First-principles data

Within r²SCAN with HSE06 band edges, S on N's site in Sr2VN3 (space group C2/c) (site 8f at 0.22 0.34 0.37) (remark: further charges may be stable) is found to have an unpaired electron count at charge +1 of 0.00 and an unpaired electron count at charge 0 of 1.

Within r²SCAN, YAgMgF6 (space group P42nm) is found to have a powder d_eff of 0.08 pm/V, a d_max for E(2ω) ∥ E(ω) of 0.20 pm/V and a Miller δ of 0.042 pm/V.

K2TbPuTe4 (space group P2/m) was studied in r²SCAN+rVV10, where its Pu spin moment magnitude (with SOC, without 4f moments) equals 4.80 μB.

Within r²SCAN, hexagonal TmPdZn intermetallic (space group P-62m, no. 189) is found to have a volume-normalised absorption cross-section of a small spherical particle in water over 400–700 nm of 24 μm²/μm³ and a volume-normalised absorption cross-section of a small spherical particle in water over 700–1350 nm of 4.6 μm²/μm³.

NpNi2 (space group Fd-3m) was studied in r²SCAN, where its D(E_F) equals 0.49 per eV per atom.

Within r²SCAN, monoclinic Sc2Pd3Al9 intermetallic (space group C2/c, no. 15) is found to have a shear modulus of elasticity of 75.1 GPa, a Young's modulus of elasticity of 186 GPa, a Poisson's ratio (μ) of 0.24, a crystallographic density D_x of 4.77 g/cm3, a bulk modulus B of 118 GPa and an A_U of 0.03.

rhombohedral ordered Mg0.6Zn0.4O (space group R-3m, no. 166) was studied in r²SCAN, where its average lattice thermal conductivity at 300 K equals 10.82 W/(m·K), its κ_L (⊥ c, 300 K) equals 12.56 W/(m·K), its c-axis lattice thermal conductivity at 300 K equals 7.344 W/(m·K) and its direction-averaged lattice contribution to the thermal conductivity at 300 K with every element isotopically pure equals 11.14 W/(m·K).

monoclinic Mg4Zn2In5 intermetallic (space group P2/m, no. 10) was studied in r²SCAN, where its maximum ρλ over the transport axes equals 12.5 ×10⁻¹⁶ Ω m².

He_i in triclinic magnesium molybdenum oxide MgMoO4 (space group P-1, no. 2) was studied in r²SCAN, where its binding energy for single-He insertion equals -0.61 eV, its change in cell volume induced by one extra helium atom equals 10.5 Å³ and its M_tot(host cell + one He atom) − M_tot(host cell) equals 0.00 μB.

Within r²SCAN, ScGe3 (space group Cmcm) is found to have a principal component of the electric field gradient at the scandium site of -0.77 ×10²¹ V/m², an EFG asymmetry (Sc) of 0.26, a magnitude of C_Q(Sc) of 4.08 MHz and a highest NQR transition frequency for Sc of 0.868 MHz.

Within r²SCAN with HSE06 band edges, Mg_Ga in rhombohedral Ga3O7P (space group R3m, no. 160) (remark: further charges may be stable) is found to have an E_ZPL (electron capture, initial charge 0) of 3.56 eV, an E_rel (e⁻ capture at q = 0) of 1.38 eV, an average phonon energy ⟨ħω⟩ for electron trapping at a defect of charge 0 of 60 meV, a lower bound on the electron–phonon coupling strength (Huang–Rhys S) for electron capture at defect charge 0 of 22.8, a classical barrier for nonradiative electron capture in the 0 charge state of 0.87 eV and a photoluminescence peak energy for radiative recombination of a conduction-band electron with the defect in charge state 0 of 2.18 eV.

Within r²SCAN, Mn3Co8Si5 (space group Pm-3m) is found to have an interband contribution to ε_2 at 3 eV of 23 and an interband contribution to ε_2 at 5 eV of 7.8.

Within r²SCAN, monoclinic Ta8WMo2 intermetallic (space group C2/m, no. 12) is found to have a cell volume per atom of 17.3 Å³/atom.

Within HSE06 + SOC, CB electrons in monoclinic Rb5SiO5H (space group C2/m, no. 12) is found to have a maximum power factor per unit relaxation time (PF/τ) at 300 K of 2.8 ×10¹⁰ W/(m K² s), a maximum power factor per unit relaxation time (PF/τ) at 600 K of 7.5 ×10¹⁰ W/(m K² s) and a maximum power factor per unit relaxation time (PF/τ) at 900 K of 13 ×10¹⁰ W/(m K² s).

monoclinic Y3SbO3 (space group C2/m, no. 12) was studied in HSE06 + SOC, where its intrinsic conductivity normalised by the relaxation time τ at 600 K equals 0.0031 ×10¹⁸ per Ω m s and its intrinsic conductivity normalised by the relaxation time τ at 900 K equals 0.10 ×10¹⁸ per Ω m s.

Within r²SCAN, YCoNi2 (space group R-3m) is found to have a nearest-neighbour Co–Ni distance of 2.38 Å, a nearest-neighbour Y–Ni distance of 2.85 Å and a nearest-neighbour Y–Co distance of 2.86 Å.

In the lab, unstrained SiP (Cmc21) shows a band gap of 1.71 eV. Within r²SCAN+D3(BJ), trigonal SiP (space group P-3m1, no. 164) (+2% biaxial strain in the (0001) plane, other dimensions held) is found to have a calculated band gap E_g of 0.65 eV.

Within r²SCAN+rVV10 shifted to the HSE06 gap, C20H22Cl2N2O6PdS2 (space group P-1) is found to have a refractive index extrapolated to infinite wavelength of 1.85, an optical permittivity ε_opt of 3.42, a RI at 589 nm of 1.92, a birefringence Δn at long wavelengths of 0.305, a Δn at 589 nm of 0.366 and a photon energy hν at the 1 per micron onset of direct absorption of 2.92 eV.

monoclinic FeTi4Ge2TaO16 (space group C2/m, no. 12) was studied in r²SCAN+U, where its maximum local magnetic moment equals 4.01 μB, its J_s equals 0.00 T and its energetic preference for ferromagnetism over the lowest-lying alternative ordering equals -3 meV per magnetic atom.

Co_Cu in monoclinic ordered CuAlTe0.5Se1.5 (space group C2, no. 5) (in the growth that favours it most) was studied in r²SCAN with HSE06 band edges (remark: further charges may be stable), where its formation energy at the VBM for charge state +1 equals -0.30 eV, its formation energy at the VBM for charge state 0 equals 0.61 eV and its formation energy at the VBM for charge state -1 equals 2.98 eV.

Within r²SCAN, orthorhombic lanthanum iridium copper silicide La2Ir2CuSi3 (space group Amm2, no. 38) is found to have a principal component of the electric field gradient at the copper site of 9.67 ×10²¹ V/m², an EFG asymmetry (Cu) of 0.14, a magnitude of C_Q(Cu) of 51.4 MHz and a highest NQR transition frequency for Cu of 25.8 MHz.

Within r²SCAN, monoclinic Y5Co4 intermetallic (space group C2/m, no. 12) is found to have a PDOS(E_F) of yttrium 4d orbitals per eV per atom of Y of 0.52 and a PDOS(E_F) of cobalt 3d orbitals per eV per atom of Co of 0.37.

Within r²SCAN, MnCo2Sn3 (space group Cmmm) (+2% biaxial strain in the (100) plane) is found to have a cell volume per atom of 18.3 Å³/atom.

F_Se in cubic ordered Mg0.25Hg0.75Se (space group P-43m, no. 215) (in the growth that favours it most) was studied in r²SCAN+rVV10 with HSE06 band edges, where its formation energy at the VBM for charge state +1 equals 0.89 eV, its formation energy at the VBM for charge state 0 equals 1.65 eV and its formation energy at the VBM for charge state -1 equals 2.97 eV.

Within r²SCAN+rVV10, monoclinic C6H12N2O5 (space group C2/c, no. 15) is found to have an effective mass of holes at 4° to the c-axis of 4.2 m_0, a b-axis hole effective mass of 14 m_0 and a hole effective mass at 4° from the normal to the bc plane of 18 m_0.

Within r²SCAN+U, MgCo2(PO4)2F2 (space group P-1) is found to have a Néel temperature T_N of 85 K, a magnetic ordering temperature in the mean-field approximation of 119 K, a Curie–Weiss temperature of -121 K, a total magnon bandwidth W_mag of 17 meV, a maximum magnon velocity of 8.2 km s⁻¹ and a slowest spin-wave velocity v_sw of 4.4 km s⁻¹.

cubic Y12Fe6Bi intermetallic (space group Im-3, no. 204) was studied in r²SCAN, where its plasma energy equals 1.60 eV, its root-mean-square Fermi velocity equals 1.63 ×10⁵ m/s, its bulk resistivity × electron mean free path equals 35.7 ×10⁻¹⁶ Ω m² and its degree of transport spin polarisation equals 49 %.

Within r²SCAN, tetragonal In2AsSe(1 1 0) surface (space group P4/mmm, no. 123) is found to have a γ_surf of 0.34 J/m².

Within r²SCAN+rVV10 shifted to the HSE06 gap, Fr2NaSb (space group P63/mmc) is found to have a calculated absorption onset relative to the band gap of 0.29 eV, a photon energy hν at the 10 per micron onset of direct absorption of 1.80 eV, an α_dir(589 nm) of 33 per μm and an ideal solar cell efficiency η (thickness L = 0.5 μm, direct absorption) of 18.2 %.

CrFe7Al4 (space group P-3m1) was studied in r²SCAN, where its principal component of the electric field gradient at the chromium site equals 2.20 ×10²¹ V/m², its EFG asymmetry (Cr) equals 0.00, its magnitude of C_Q(Cr) equals 7.97 MHz and its highest NQR transition frequency for Cr equals 3.99 MHz.

Within r²SCAN+rVV10, glassy SiO2-GeO2 (molar ratio 90:10) (remark: a learned potential made the glass) is found to have a dens. of 2.357 g/cm3, a Young's modulus of elasticity of 67.332 GPa, an average cation coordination of 4.005, an average nearest-neighbor bond length of 1.634 Å and a formation energy of -2.842 eV/atom.

monoclinic Nd[B(OH)4](SO4)·2H2O (space group P21/m, no. 11) was studied in HSE (remark: 4f levels left out), where its calculated band gap E_g equals 7.44 eV.